DFT results

Within DFT-HSE06, NaBiTi<sub>2</sub>O<sub>6</sub> (Pc, #7) is found to have a theoretical bandgap of 3.94 eV. Experiment gives Na0.5Bi0.5TiO3 (alloy, R3c) an optical gap of 3.03 eV (ceramic, UV-visible).
Cl₅K₂RbTl₂ (Immm) was studied in DFT-HSE06, where its theoretical bandgap equals 4.30 eV.
enargite Cu<sub>3</sub>AsS<sub>4</sub> was studied in HSEsol, where its theoretical bandgap equals 1.23 eV. As measured, it has a band gap of 1.24 eV.
Nb<sub>2</sub>AlC MAX phase (P6<sub>3</sub>/mmc, #194) (biaxially strained by -4.5% in the (10-10) plane, cell otherwise fixed) was studied in DFT-r2SCAN, where its theoretical bandgap equals 0.00 eV. Experiment gives unstrained Nb2AlC (P63/mmc) a band gap of 0 eV (a metal, no gap).
Y<sub>2</sub>O<sub>2</sub>(SO<sub>4</sub>) (C2/c, #15) was studied in DFT-HSE06, where its theoretical bandgap equals 6.97 eV.
Ta<sub>2</sub>AsP (Imm2, #44) (-1% (001) biaxial strain) was studied in RPBE, where its theoretical bandgap equals 0.00 eV.
Ba<sub>2</sub>HfS<sub>4</sub> (I4/mmm, #139) was studied in DFT-HSE06, where its theoretical bandgap equals 1.63 eV.
TlLuS<sub>2</sub> (R-3m, #166) was studied in DFT-HSE06, where its theoretical bandgap equals 1.74 eV.